According to r²SCAN+rVV10, Fe2MnTe3 (#11) has an energy above hull of 29 meV/atom, a cohesive energy of 3.70 eV/atom, a states at Fermi level of 0.45 per eV per atom, an unenhanced Sommerfeld coefficient of 6.42 mJ/(mol K²), a density of 6.15 g/cm³ and a formation energy with spin-orbit coupling of -0.222 eV/atom. According to DFT (r2SCAN), C14 Laves phase Fe2Ti has an energy above hull of 7 meV/atom, a cohesive energy of 4.88 eV/atom, a states at Fermi level of 0.51 per eV per atom, an unenhanced Sommerfeld coefficient of 3.60 mJ/(mol K²) and a density of 6.64 g/cm³. Experimentally, SnCa2O4 (Pbam) has a standard entropy of 128.3 J/(mol K) (298 K). At the r²SCAN, harmonic level, SnCa2O4 (#189) shows a mean phonon frequency by r2SCAN of 324 cm⁻¹, a zero-point energy by r2SCAN of 60.3 meV per atom and a vibrational entropy at 298 K by r2SCAN of 140.7 J/(mol K). According to PBEsol+DMFT, NbScSi (#129) has an electronic heat capacity coefficient γ of 9.996 mJ/(mol K²). At the PBEsol+DMFT level, the (010) facet of VTaGe (#62) (film thickness 3.4 Å) shows an electronic heat capacity coefficient γ of 8.223 mJ/(mol K²). According to PBEsol+DMFT, the (010) facet of AlNi2Pt3 (#65) (film thickness 11.6 Å) has an electronic heat capacity coefficient γ of 47.160 mJ/(mol K²). At the DFT (r2SCAN) level, GaIn6Ca (#123) shows a cohesive energy of 2.58 eV/atom, a states at Fermi level of 0.40 per eV per atom, an unenhanced Sommerfeld coefficient of 7.52 mJ/(mol K²) and a density of 6.56 g/cm³. At the DFT (r2SCAN) level, Zn2Ag5Mg2 (#187) shows an energy above hull of 29 meV/atom, a cohesive energy of 2.40 eV/atom, a states at Fermi level of 0.27 per eV per atom, an unenhanced Sommerfeld coefficient of 5.76 mJ/(mol K²) and a density of 7.83 g/cm³. As measured, CoTi2 (Fd-3m) has a Sommerfeld coefficient of 5.85 mJ/(mol K²) (by heat capacity, on a single crystal). According to DFT (r2SCAN), CoTi2 (#63) has an energy above hull of 43 meV/atom, a cohesive energy of 4.93 eV/atom, a states at Fermi level of 0.81 per eV per atom, an unenhanced Sommerfeld coefficient of 5.76 mJ/(mol K²) and a density of 5.91 g/cm³. According to DFT (r2SCAN), Pd3NiTi2HfAs4 (#6) has an energy above hull of 33 meV/atom, a cohesive energy of 4.78 eV/atom, a states at Fermi level of 0.18 per eV per atom, an unenhanced Sommerfeld coefficient of 4.5 mJ/(mol K²), a density of 8.69 g/cm³ and a formation energy with spin-orbit coupling of -0.762 eV/atom. According to PBEsol+DMFT, the (001) facet of Co3Nb (#59) (film thickness 9.0 Å) has an electronic heat capacity coefficient γ of 32.704 mJ/(mol K²). At the PBEsol+DMFT level, NiRhP (#129) shows an electronic heat capacity coefficient γ of 0.954 mJ/(mol K²). At the DFT (r2SCAN) level, Al2MnTa (#99) shows an energy above hull of 196 meV/atom, a cohesive energy of 4.75 eV/atom, a states at Fermi level of 0.46 per eV per atom, an unenhanced Sommerfeld coefficient of 4.32 mJ/(mol K²), a density of 8.35 g/cm³ and a formation energy with spin-orbit coupling of -0.163 eV/atom. According to DFT (r2SCAN), KZn4AsP2 (R-3m) has an isochoric heat capacity (50 K) of 72.0 J/(mol K), an isochoric heat capacity (100 K) of 130.4 J/(mol K), an isochoric heat capacity (200 K) of 173.6 J/(mol K), an isochoric heat capacity (298 K) of 187.2 J/(mol K), an isochoric heat capacity (600 K) of 196.0 J/(mol K) and an isochoric heat capacity (1000 K) of 198.4 J/(mol K). According to PBEsol+DMFT, Al4GaRhSc (#123) has an electronic heat capacity coefficient γ of 4.697 mJ/(mol K²). At the DFT (r2SCAN) level, Co3Ni2Pd2 (C2/m) shows an energy above hull of 66 meV/atom, a cohesive energy of 4.49 eV/atom, a states at Fermi level of 0.81 per eV per atom, an unenhanced Sommerfeld coefficient of 13.37 mJ/(mol K²) and a density of 9.87 g/cm³.